Compound  Space group  Method  V/N [A^3/atom]  experimental value
NaMgAlF6 (sodium magnesium aluminum fluoride)  Imma  DFT-r2SCAN  14  -
AlHSe  P2_1/c  r2SCAN+rVV10  17  -
MoSi3C4  P3m1  PET-OMAD-S (machine-learned potential)  11  -
ordered Hf0.25Zr0.75IrSb  P-43m  DFT-r2SCAN  21  -
Rb2NiAuF6 (rubidium nickel gold fluoride)  P4/mmm  r2SCAN+U  16  -
trisodium oxybromide  Pm-3m  r2SCAN+rVV10  18  -
Na-Y-Pd-Bi compound NaYPd2Bi2  P6_3/mmc  DFT-PBEsol  23  -
chalcopyrite AgAlS2  I-42d  DFT-PBE  22  volume = 20.80 Å³/atom (diffraction)
Rb6Po2S  P-62m  r2SCAN+rVV10  43  -
Mn-Co compound MnCo  Pm-3m  DFT-r2SCAN  11  -
UZrO5 (uranium zirconium oxide)  Cmcm  r2SCAN+rVV10  14  -
SnGeSi4  I-4m2  DFT-PBE  23  -
hexagonal-diamond germanium  P6_3/mmc  DFT-PBE  24  Ge (Fd-3m): volume = 22.64 Å³/atom (298 K, diffraction)
CaCu2O4 (calcium copper oxide)  I4_1/a  DFT-r2SCAN  11  -
Zr3TaCN3  P4/mmm  DFT-r2SCAN  12  -
ZrSeS  P-3m1  r2SCAN+rVV10  24  -
NaNi2TeO6  R3  r2SCAN+rVV10  11  -
Sc2FeRh4AlB2  P4/mbm  DFT-r2SCAN  13  -
AgMo3O6(PO4)2  P2_1/m  r2SCAN+U  13  volume = 12.81 Å³/atom (diffraction)
CsCaAlF6 (cesium calcium aluminum fluoride)  F-43m  DFT-HSE06  16  -
BaPtF4 (barium platinum fluoride)  I4/mcm  DFT-PBE  18  -
scheelite-type strontium molybdate  -  DFT-PBEsol  14  volume = 14.55 Å³/atom (diffraction)
PbP2O6  P-1  r2SCAN+rVV10  14  PbP2O6 (P21/c): volume = 13.91 Å³/atom (diffraction)
hafnium germanate  Cmmm  PET-OMat-S (machine-learned potential)  11  HfGeO4 (I41/a): volume = 10.34 Å³/atom (diffraction)
rock-salt NaF  Fm-3m  DFT-PBEsol  12  volume = 12.44 Å³/atom (303 K, diffraction)